DFT results

tetragonal Sc4Zr (#87); r²SCAN; volume per atom: 24.4 Å³/atom
rhombohedral tricalcium borate (#167); r²SCAN; volume per atom: 11.5 Å³/atom; vs experimental value: volume 11.59 Å³/atom (diffraction)
tetragonal Ni15PdTi4 (#123); r²SCAN; volume per atom: 11.4 Å³/atom
Ba (Im-3m), -3% biaxial strain in the (001) plane; r2SCAN+D3(BJ)-ATM; volume per atom: 61.5 Å³/atom; vs experimental value: unstrained Ba (Im-3m): volume 62.50 Å³/atom (5 K, diffraction)
Sr2HfSe4 (I4/mmm); HSE; volume per atom: 29.3 Å³/atom
Ga2TiS5 (Pm); r2SCAN+rVV10; volume per atom: 20.6 Å³/atom
CuAu2Zn8 (C2/m); r²SCAN; volume per atom: 15.1 Å³/atom
rhombohedral ordered AlP0.75As0.25 (#160), under 6 GPa; r²SCAN; volume per atom: 19.8 Å³/atom